Calculated properties

O (P42/mnm), at 4.5 GPa; HISS; largest on-site spin moment 0.658 μ_B
alpha-nickel molybdate, +1.6% isotropic strain within the (001) plane; r²SCAN; largest on-site spin moment 1.669 μ_B; strain energy Es 3.859 meV atom⁻¹; average in-plane stress (tensile positive) 3.106 GPa; vs lab value: unstrained NiMoO4 (C2/m): ordered moment 1.45 μB (for Ni, 1.5 K, neutron powder diffraction)